{"formula": "Cu3Re2O10", "sg": "No. 2", "xc": "r2SCAN+U+rVV10", "site magnetic moment (max.) [μB]": 0.67, "volume magnetization μ_0M [T]": 0.06, "energy of the lowest non-ferromagnetic order relative to the ferromagnetic state [meV per magnetic atom]": -23}
{"formula": "Co2(PO4)(OH)", "sg": "No. 58", "xc": "r2SCAN+U+rVV10", "site magnetic moment (max.) [μB]": 2.60, "volume magnetization μ_0M [T]": 0.00, "energy of the lowest non-ferromagnetic order relative to the ferromagnetic state [meV per magnetic atom]": -15}
{"formula": "Pr3Ni13B2", "sg": "No. 191", "xc": "r2SCAN meta-GGA", "remark": "4f moments left out; the magnetic order is undecided", "site magnetic moment (max.) [μB]": 0.49, "volume magnetization μ_0M [T]": 0.00, "absolute spin polarisation at the Fermi level [%]": 0.00, "energy of the lowest non-ferromagnetic order relative to the ferromagnetic state [meV per magnetic atom]": -3}
{"formula": "Li10Ni4GeO11", "sg": "P-1", "xc": "r2SCAN+U", "remark": "the magnetic order is undecided", "site magnetic moment (max.) [μB]": 1.68, "volume magnetization μ_0M [T]": 0.00, "energy of the lowest non-ferromagnetic order relative to the ferromagnetic state [meV per magnetic atom]": -7}
{"formula": "RbBa2Sr2BiCu2O8", "sg": "No. 2", "xc": "r2SCAN meta-GGA", "site magnetic moment (max.) [μB]": 0.43, "volume magnetization μ_0M [T]": 0.00, "energy of the lowest non-ferromagnetic order relative to the ferromagnetic state [meV per magnetic atom]": -58}
{"formula": "AuAl31O48", "sg": "No. 146", "xc": "PBE0", "remark": "the magnetic order is undecided", "site magnetic moment (max.) [μB]": 0.90, "volume magnetization μ_0M [T]": 0.03}
{"formula": "Pr2Ga2Ge", "sg": "No. 63", "xc": "r2SCAN meta-GGA", "remark": "4f moments left out; the magnetic order is undecided", "site magnetic moment (max.) [μB]": 0.16, "volume magnetization μ_0M [T]": 0.00, "absolute spin polarisation at the Fermi level [%]": 0.00, "energy of the lowest non-ferromagnetic order relative to the ferromagnetic state [meV per magnetic atom]": -1}
{"formula": "Sr2LaYFe2Al2O11", "sg": "No. 123", "xc": "r2SCAN+U", "site magnetic moment (max.) [μB]": 3.82, "volume magnetization μ_0M [T]": 0.00, "energy of the lowest non-ferromagnetic order relative to the ferromagnetic state [meV per magnetic atom]": -325}
{"formula": "Ni2SiO4", "sg": "Pnma", "xc": "r2SCAN+U", "site magnetic moment (max.) [μB]": 1.72, "volume magnetization μ_0M [T]": 0.00, "energy of the lowest non-ferromagnetic order relative to the ferromagnetic state [meV per magnetic atom]": -4.4, "lab value": "ordered moment 2.08 μB (for Ni, 2 K, neutron powder diffraction)"}
{"formula": "CoP2", "sg": "No. 14", "xc": "r2SCAN meta-GGA", "site magnetic moment (max.) [μB]": 0.51, "volume magnetization μ_0M [T]": 0.00, "energy of the lowest non-ferromagnetic order relative to the ferromagnetic state [meV per magnetic atom]": -30.7}
{"formula": "Fe3Co8Si5", "sg": "No. 221", "xc": "r2SCAN meta-GGA", "site magnetic moment (max.) [μB]": 3.12, "volume magnetization μ_0M [T]": 1.34, "absolute spin polarisation at the Fermi level [%]": 81, "energy of the lowest non-ferromagnetic order relative to the ferromagnetic state [meV per magnetic atom]": 113}
{"formula": "Y24Cu7CoO48", "sg": "No. 2", "xc": "r2SCAN+U", "remark": "the magnetic order is undecided", "site magnetic moment (max.) [μB]": 1.78, "volume magnetization μ_0M [T]": 0.02, "energy of the lowest non-ferromagnetic order relative to the ferromagnetic state [meV per magnetic atom]": 0.0}